Q: What does r2SCAN+rVV10 give for C₇H₁₅NO₅ (space group P2₁)?
A: The volume is 7.2 Å³/atom.

Q: What does r2SCAN give for LiCuAg2Cl4 (space group Amm2)?
A: The volume is 22.8 Å³/atom.

Task: estimate the r2SCAN result for ZrRh₃Al₂ (space group P4/mmm).
Answer: volume 14.6 Å³/atom

When Cu2SnS3 (Cc) is measured, the volume is 20.06 Å³/atom (293 K, diffraction).
Q: What does r2SCAN give for monoclinic Cu₂SnS₃?
A: The volume is 20.0 Å³/atom.

Experimentally, ScPt3 (Pm-3m) has a volume of 15.50 Å³/atom (diffraction).
Q: What does r2SCAN+D4 give for L12 ScPt3 (space group Pm-3m)?
A: The volume is 15.6 Å³/atom.

Q: What does r2SCAN give for Sc₄Pd₂AgZn (space group R3̄m)?
A: The volume is 18.5 Å³/atom.

Task: estimate the optPBE-vdW result for Mg₂GaO₄ (space group I4/mmm).
Answer: volume 11.1 Å³/atom

Task: estimate the r2SCAN result for a randomly substituted solid solution of Nb₂.₂₅Ti₀.₇₅Se₄ (space group P6₃/m).
Answer: volume 22.0 Å³/atom

Q: What does rVV10 give for ZrSnSe2Te2 (space group P3m1)?
A: The volume is 29.7 Å³/atom.

Task: estimate the r2SCAN+rVV10 result for Fe₅Co₃ (space group R32).
Answer: volume 11.5 Å³/atom

Q: What does PBEsol+D3 give for ordered K₂Na₀.₅Li₀.₅BP₂ (space group Cm)?
A: The volume is 24.7 Å³/atom.

Q: What does r2SCAN give for Ca₂RuPtSn₄ (space group Amm2)?
A: The volume is 22.5 Å³/atom.

Q: What does r2SCAN give for Rh₂CdSi (space group P4/mmm)?
A: The volume is 14.4 Å³/atom.

Task: estimate the PET-MAD-S 1.6 (machine-learned potential) result for Ag₈SF₆ (space group R3̄) ((101̄0) plane strained biaxially by +1.5%).
Answer: volume 16.1 Å³/atom

Q: What does HSE06 give for TiPtAg (space group I4mm)?
A: The volume is 16.1 Å³/atom.

Q: What does r2SCAN+U give for NaVO₂ (space group C2/m)?
A: The volume is 10.4 Å³/atom.

Q: What does r2SCAN give for Zr₆SnPb (space group P6̄m2) (1/1 superlattice)?
A: The volume is 22.6 Å³/atom.

Task: estimate the r2SCAN+U result for Sr₃Mo₂O₇ (space group Immm).
Answer: volume 13.7 Å³/atom

Q: What does r2SCAN give for Mn16Rh15GaSi16 (space group Cm)?
A: The volume is 13.9 Å³/atom.

Q: What does r2SCAN give for BaCa₂Mg (space group P4/mmm)?
A: The volume is 42.5 Å³/atom.

Q: What does PBEsol give for Sr2SeH2 (space group I4/mmm)?
A: The volume is 19.5 Å³/atom.

Q: What does r2SCAN give for YAsTe (space group Pnma)?
A: The volume is 25.5 Å³/atom.

Task: estimate the r2SCAN result for Ti₂IrPd₂PtAl₂ (space group P4̄m2).
Answer: volume 14.8 Å³/atom

Task: estimate the r2SCAN result for KTlTiF₆ (space group P312).
Answer: volume 19.1 Å³/atom

Q: What does r2SCAN give for Al₂WO₆ (space group P3̄1m) (pressurized to 10 GPa)?
A: The volume is 9.0 Å³/atom.

Task: estimate the MS1 result for Ni2AuAl (space group P4/mmm).
Answer: volume 12.6 Å³/atom

Q: What does r2SCAN give for Sr₃Cu₄ (space group Cmcm)?
A: The volume is 24.2 Å³/atom.

Task: estimate the r2SCAN+rVV10 result for Mn₂Sc₂Se₅ (space group C2/c).
Answer: volume 22.0 Å³/atom

Task: estimate the r2SCAN result for Pt7Al (space group Fm-3m).
Answer: volume 15.0 Å³/atom

Task: estimate the r2SCAN+rVV10 result for Sc₄Se₅ (space group C2/m).
Answer: volume 21.9 Å³/atom

Q: What does r2SCAN give for Al₇C (space group P4/mmm)?
A: The volume is 16.6 Å³/atom.

Task: estimate the MACE-MPA-0 (machine-learned potential) result for Mn₃Ge (space group P6₃/mmc).
Answer: volume 11.9 Å³/atom